Simulation summary

| formula | symmetry | case | method | remark | result | observed |
|---|---|---|---|---|---|---|
| Mn2ZnAs2 | Ibam | - | DFT-r2SCAN | - | calculated density 5.16 g/cc; energy above the lowest-energy combination of other phases 31 meV/atom; cohesive energy per atom 3.06 eV atom⁻¹ | - |
| beta-GaSe | - | - | DFT-HSE06 | - | computed smallest direct gap 1.88 eV; computed band gap including spin-orbit coupling 1.86 eV | smallest direct gap 1.97 eV (powder, diffuse reflectance), band gap 2.0 eV |
| K3TlIn2I6 | Cm | - | DFT-r2SCAN | - | cell volume per atom 44.4 Å³ per atom | - |
| HfNbRu2 | P4/mmm | - | DFT-r2SCAN | - | average Bader volume of Hf 12.5 Å^3; average Bader volume of Nb 13.8 Å^3; average Bader volume of Ru 19.4 Å^3 | - |
| Sc3ZnTl2 | P4/mmm | - | DFT-r2SCAN | the magnetic order is undecided | magnetic moment per atom 0.11 μB/atom | - |
| a-Se69.7S15.3Si15 | - | - | a learned potential | - | mass density (ρ) 3.326 g/cc; atom density 31.217 atoms/nm³; average coordination number 2.303 | - |
| Ta2AuZn | Cmm2 | - | DFT-r2SCAN | - | reflectance (λ = 450 nm) 52 %; reflectance (λ = 550 nm) 56 %; reflectance (λ = 633 nm) 59 %; reflectance (λ = 650 nm) 60 % | - |
| La3YSe6 | R-3 | - | r2SCAN+rVV10 shifted to the HSE06 gap | - | n(0) 2.43; high-frequency dielectric constant 5.89; index of refraction at 589 nm 2.60; optical anisotropy Δn in the long-wavelength limit 0.044; birefringence at 589 nm 0.050; Abbe number 11 | - |
| Ba2NiPt | R3m | - | r2SCAN+rVV10 | - | reflectance (λ = 450 nm) 41 %; reflectance (λ = 550 nm) 43 %; reflectance (λ = 633 nm) 41 %; reflectance (λ = 650 nm) 42 % | - |
| Sc4STe5 | C2/m | (100) facet, film thickness 8.4 Å | DFT-PBEsol | - | density of states N(E) averaged over approximately EF ± 0.2 eV 0.234 states/eV per atom | - |
| Sr2Zn4InGa3 | P-4m2 | - | DFT-r2SCAN | - | In quadrupolar coupling magnitude 175 MHz; highest-frequency In NQR line 29.1 MHz | - |
| Ni2VGe | P4/mmm | - | r2SCAN with spin–orbit coupling | - | spin magnetisation 0.58 T | - |
| BiAuBr6 | P-1 | - | r2SCAN+rVV10 | - | first-neighbor distance r(Au–Br) 2.44 Å; first-neighbor distance r(Bi–Br) 2.78 Å | - |
| Sr2RuN2 | I4/mmm | - | DFT-PBEsol | without LO-TO splitting | top zone-centre optical mode 819 cm⁻¹ | - |
| CaPb2I6 | R-3m | - | r2SCAN+rVV10 | - | energy separation between the two highest valence bands 0.06 eV | - |
| Sc4Ti3O12 | P1 | - | GW (G₀W₀@r2SCAN) | - | computed electronic band gap 4.81 eV | - |